[HSE06, on the structure from r2SCAN, of the electrons alone, at long wavelengths] Mg3NiO4 [Pm-3m]: refractive index (RI) = 1.880, optical anisotropy Δn = 0.000
[r2SCANh, of the electrons alone, at long wavelengths] Ca2GeHg2O12Ti3 [P2_1/c]: refractive index (RI) = 2.364, optical anisotropy Δn = 0.087
[PBE+D3] scandium fluoride (ScF3) [Pm-3m] (remark: of the electrons alone, at long wavelengths): refractive index (RI) = 1.49, optical anisotropy Δn = 0.000; vs lab value: refractive index 1.4 (single crystal, refractometry at 589 nm)
[r²SCAN] Mg4Nb2O9 [P-3c1] (remark: of the electrons alone, at long wavelengths): refractive index (RI) = 1.94, optical anisotropy Δn = 0.0163